Calculated properties

According to HSE06 with spin–orbit coupling, Ge/Si0.96875Ge0.03125 on Si(001) has a barrier height for electrons going from Ge to Si0.96875Ge0.03125 of -0.385 eV, a barrier height for holes going from Ge to Si0.96875Ge0.03125 of 1.027 eV, a calculated energy gap of Ge of 0.455 eV and a calculated energy gap of Si0.96875Ge0.03125 of 1.097 eV.

At the r²SCAN level, Ag1 Ba1 O8 Ru2 (#12) shows an Ag 4d orbital occupancy per atom of 9.6, a normalized first moment of the occupied Ag 4d projected density of states about E_F of -2.89 eV, a Ba 5p orbital occupancy per atom of 5.9, a normalized first moment of the occupied Ba 5p projected density of states about E_F of -12.47 eV, a Ru 4d orbital occupancy per atom of 5.4 and a normalized first moment of the occupied Ru 4d projected density of states about E_F of -6.34 eV.

According to PET-OMat-S (machine-learned potential), CsCl-type AuY has a mean atomic volume of 23.4 A^3/atom. As measured, it has a volume of 22.54 Å³/atom (diffraction).

At the r2SCAN and HSE06 level, BaY(PO4)2 (C2/m) shows an ε_∞ of 3.52, an ionic contribution to the dielectric constant of 6.53, a n of 1.88, a birefringence Δn of 0.734, a normal-incidence reflectance below the band gap of 0.093 and an electronic part of the polarisability (α_el) of 20.8 Å³ per formula unit.

At the r²SCAN level, CeFe3B2 (Cmmm) shows a bandwidth of hyperbolic dispersion of 0.00 eV and a mean imaginary dielectric constant ε₂ due to interband transitions at wavelengths of 800 to 2500 nm of 39.

At the r²SCAN level, Ta3Mn3C (I41md) shows a magnetic moment of 0.32 μB per atom.

According to r2SCAN with HSE06 band edges, a V_O center in Lu3 O6 Sc1 (#148) (Wyckoff site 18f, x = 0.03, y = 0.21, z = 0.4, optimal growth conditions for forming this defect) has a ΔE_f(q = +2) with the Fermi energy at the VBM of -6.35 eV, a ΔE_f(q = +1) with the Fermi energy at the VBM of -3.44 eV, a ΔE_f(q = 0) with the Fermi energy at the VBM of 0.53 eV, a ΔE_f(q = -1) with the Fermi energy at the VBM of 6.14 eV, a ΔE_f(q = -2) with the Fermi energy at the VBM of 12.04 eV and a ΔE_f(q = -3) with the Fermi energy at the VBM of 18.14 eV.

At the r²SCAN level, Ge1 Ir3 Y4 (#38) shows a modulus of rigidity (G) of 32 GPa and a modulus of elasticity in tension of 86 GPa.

According to r2SCAN+rVV10, C18H14F4I2N4 (#12) has an E_above_hull of 336 meV per atom, an E_coh per atom of 4.88 eV per atom, a D_calc of 2.29 g cm⁻³ and an E_form (SOC) of -0.188 eV per atom.

At the r2SCAN with spin–orbit coupling level, electron carriers in Bi2 O1 S2 (#129) (remark: The undoped crystal's own electrons and holes change the coefficient by 10 μV/K or more up to 10¹⁸ per cm³ at 600 K and up to 10¹⁹ at 900 K, and the second set's often at heavier doping and lower temperature too. Those values hang on the gap, and on giving electrons and holes the same relaxation time. r2SCAN usually makes a gap too narrow. HSE06 gives these bands a gap of 0.64 eV) shows a Seebeck coefficient (1e+18 cm⁻³ doping, 900 K) of -89 μV/K, a Seebeck coefficient (1e+19 cm⁻³ doping, 900 K) of -261 μV/K, a Seebeck coefficient (1e+20 cm⁻³ doping, 900 K) of -186 μV/K and a Seebeck coefficient (1e+21 cm⁻³ doping, 900 K) of -69 μV/K.

According to r²SCAN, AgGeF5 (C2/c) has an E_above_hull of 0.0 meV per atom, an E_coh per atom of 3.84 eV per atom and a D_calc of 4.40 g cm⁻³.

At the HSE06 level, Br5 Cd1 Li1 Rb2 (#36) shows a calculated band gap E_g of 4.13 eV.

According to r2SCAN+U, Ba5 Co4 Gd8 O21 (#87) has a splitting between the top valence band and the next same-spin band of 0.00 eV.

According to HSE06, C22H16N2O (#1) has a calculated smallest direct band-gap energy E_g,dir of 3.48 eV and a calculated electronic band gap E_g with SOC included of 3.48 eV.

At the PBEsol level, Cu2 P2 Zr1 (#164) shows a mean atomic volume of 15.0 A^3/atom.

At the OFR2 level, Ag2 S4 Ti1 Zn1 (#82) shows a hole effective mass (harmonic mean over directions) of 1.042 m0.

At the HISS level, Au1 Sc1 Se2 (#166) shows a calculated band gap E_g of 1.77 eV.

At the HSE06 with spin–orbit coupling level, In0.25Al0.75As0.625P0.375/GaAs on GaAs(001) shows a barrier height for electrons going from In0.25Al0.75As0.625P0.375 to GaAs of -0.147 eV, a barrier height for holes going from In0.25Al0.75As0.625P0.375 to GaAs of -0.522 eV, a calculated energy gap of In0.25Al0.75As0.625P0.375 of 1.973 eV and a calculated energy gap of GaAs of 1.304 eV.

According to HSE06, Al1 Cu2 S4 Zn1 (#121) has a max. abs. magnetic moment per Cu atom (within atomic spheres) of 0.23 Bohr magnetons.

According to r2SCAN+rVV10, Bi3 La8 Sn3 (#5) has a nearest-neighbour La–Sn distance of 3.22 Å and a nearest-neighbour La–Bi distance of 3.27 Å.

At the r2SCAN with spin–orbit coupling level, holes in wurtzite boron phosphide (#186) shows a (PF/τ)_max (300 K) of 5.4 ×10¹⁰ W/(m K² s), a (PF/τ)_max (600 K) of 15 ×10¹⁰ W/(m K² s) and a (PF/τ)_max (900 K) of 29 ×10¹⁰ W/(m K² s).

At the r²SCAN level, Al7 B1 N8 (#8) shows a Fröhlich effective mass for holes of 1.7 m0 and a m_e* (Fröhlich model) of 0.48 m0.

According to r²SCAN, an I_Te center (site 1 of 2) in mitrofanovite Pt3Te4 (substituted fraction x = 1/16) has an electronic DOS in a window of about ±0.4 eV centered on the Fermi energy of 0.339 states/eV per atom.

At the HSE06 level, Cr2 Na3 Sc1 Te6 (#12) shows a calculated band gap E_g of 0.90 eV.